Simulation summary

Q: What does r²SCAN give for GaPO4 in C222_1?
A: The wavenumber of the most intense Raman band is 381 cm⁻¹, the area fraction of the most intense Raman line in per cent is 43, the Raman scattering efficiency S of the strongest mode is 74 ×10⁻⁹ per cm per sr, the combined scattering efficiency of all Raman-active modes is 170 ×10⁻⁹ per cm per sr and the average electronic dielectric constant is 2.46.
Experiment gives GaPO4 (P3121) an electronic permittivity of 2.57 (optical).

Task: estimate the r2SCAN+rVV10 and r2SCAN result for ZnIn2Se3S in P1.
Answer: wavenumber of the most intense Raman band 152 cm⁻¹, area fraction of the most intense Raman line in per cent 45, Raman scattering efficiency S of the strongest mode 3200 ×10⁻⁹ per cm per sr, combined scattering efficiency of all Raman-active modes 7100 ×10⁻⁹ per cm per sr and average electronic dielectric constant 6.55

Q: What does r2SCAN+rVV10 and r2SCAN give for 1T-HfSe2?
A: The wavenumber of the most intense Raman band is 203 cm⁻¹, the area fraction of the most intense Raman line in per cent is 83, the Raman scattering efficiency S of the strongest mode is 5200 ×10⁻⁹ per cm per sr, the combined scattering efficiency of all Raman-active modes is 6200 ×10⁻⁹ per cm per sr and the average electronic dielectric constant is 9.49.
As measured, HfSe2 (P-3m1) has an electronic permittivity of 8.05 (in the basal plane, infrared reflectivity).

Q: What does r2SCAN+rVV10 and r2SCAN give for HgP2 in R3m?
A: The wavenumber of the most intense Raman band is 435 cm⁻¹, the area fraction of the most intense Raman line in per cent is 37, the Raman scattering efficiency S of the strongest mode is 11000 ×10⁻⁹ per cm per sr, the combined scattering efficiency of all Raman-active modes is 31000 ×10⁻⁹ per cm per sr and the average electronic dielectric constant is 16.78.

Q: What does r2SCAN+rVV10 and r2SCAN give for BiOS in I4/mmm?
A: The wavenumber of the most intense Raman band is 127 cm⁻¹, the area fraction of the most intense Raman line in per cent is 90, the Raman scattering efficiency S of the strongest mode is 23000 ×10⁻⁹ per cm per sr, the combined scattering efficiency of all Raman-active modes is 25000 ×10⁻⁹ per cm per sr and the average electronic dielectric constant is 8.90.

Q: What does r2SCAN+rVV10 and r2SCAN give for Ag2SiSe3 in Cc?
A: The wavenumber of the most intense Raman band is 214 cm⁻¹, the area fraction of the most intense Raman line in per cent is 20, the Raman scattering efficiency S of the strongest mode is 1600 ×10⁻⁹ per cm per sr, the combined scattering efficiency of all Raman-active modes is 7700 ×10⁻⁹ per cm per sr and the average electronic dielectric constant is 7.69.

Task: estimate the r²SCAN result for tetragonal AgInS2.
Answer: wavenumber of the most intense Raman band 272 cm⁻¹, area fraction of the most intense Raman line in per cent 67, Raman scattering efficiency S of the strongest mode 9400 ×10⁻⁹ per cm per sr, combined scattering efficiency of all Raman-active modes 14000 ×10⁻⁹ per cm per sr and average electronic dielectric constant 6.63